First-principles data

## vanadium digermanide (#70)
DFT-r2SCAN results
Bader partial charge averaged over V sites: 0.81 e
Bader partial charge averaged over Ge sites: -0.41 e

## amorphous ZrO₂ with a Re₃Ru overlayer
r2SCAN with HSE06 band edges results
remark: a learned potential made the glass; doubtful
p-type Schottky barrier: 3.563 eV

## TiRh4Al5 (P4/mmm)
DFT-r2SCAN results
G-modulus: 103 GPa
modulus of elasticity: 259 GPa
Poisson's ratio: 0.26
density: 7.15 g/cc
bulk modulus: 178 GPa
universal anisotropy index A^U: 0.38

## Zr2Ta2MoC5 (Imm2), (010) surface, 6.8 Å film
HISS results
mean density of states in a window of roughly ±0.2 eV centred on EF: 0.221 states/eV per atom

## Zn2GaAl2 (P-3m1)
r2SCAN+D3(BJ) results
calculated E_gap: 0.00 eV

## Ca8Zn2In (Imm2)
DFT-r2SCAN results
n(Zn 3d) per atom summed over filled states: 10
DOS-weighted average of E − EF over occupied Zn 3d states: -6.91 eV
n(In 5s) per atom summed over filled states: 1.7
DOS-weighted average of E − EF over occupied In 5s states: -5.20 eV
n(In 5p) per atom summed over filled states: 4.0
DOS-weighted average of E − EF over occupied In 5p states: -1.18 eV

## Lu₂Ir₂O₇ (#227)
DFT-r2SCAN results
lutetium electric field gradient (Vzz): -26.4 ×10²¹ V/m²
asymmetry parameter of the electric field gradient at Lu: 0.00
magnitude of e²qQ/h at the Lu site: 2230 MHz
highest zero-field quadrupole resonance frequency of the Lu nuclei: 478 MHz

## zircon-type ScPO4 (I41/amd)
CHGNet 0.3.0 (machine-learned potential) results
atomic volume: 10.8 Å³/atom
observed: volume 10.43 Å³/atom (diffraction)

## LiAlSi (#216), (100) facet, Si-terminated, with LiAl beneath, from the bulk band edges
DFT-r2SCAN results
surface ionization potential (IP): 4.87 eV

## hexagonal tungsten bronze-type aluminium fluoride, Ti-for-Al substitution, Wyckoff position 8d at (0.25, 0.25, 0)
r2SCAN with HSE06 band edges results
E(0/+) - E_VBM: 5.22 eV
E_CBM - E(0/+): 5.03 eV
E(-/0) - E_VBM: 8.76 eV
E_CBM - E(-/0): 1.50 eV

## ZnBeTe₂ (#31), Be vacancy, at the chemical potential limit most favorable to the defect
r2SCAN+rVV10 with HSE06 band edges results
remark: further charges may be stable
formation energy (EF = Eg/2): -0.29 eV

## Hf₆Zr₃N (#36), (010) facet
r2SCAN+rVV10 results
surface energy: 2.21 J/m2

## CaSc₃Pd₈ (#160)
DFT-r2SCAN results
imaginary part of the interband dielectric function at 3 eV: 12
imaginary part of the interband dielectric function at 5 eV: 6.7

## KAuSe (Cmcm)
r2SCAN+rVV10 results
G-modulus: 9.1 GPa
modulus of elasticity: 23.7 GPa
Poisson's ratio: 0.30
density: 6.11 g/cc
bulk modulus: 19.1 GPa
universal anisotropy index A^U: 3.4

## tantalum digermanide (#180)
DFT-r2SCAN results
spectral reflectance R(λ) at 450 nm: 56 %
spectral reflectance R(λ) at 550 nm: 58 %
spectral reflectance R(λ) at 633 nm: 55 %
spectral reflectance R(λ) at 650 nm: 53 %

## ordered Mg₀.₇₅Cd₀.₂₅Te (#115), H interstitial, at the chemical potential limit most favorable to the defect
r2SCAN+rVV10 with HSE06 band edges results
formation energy (EF = Eg/2): 2.00 eV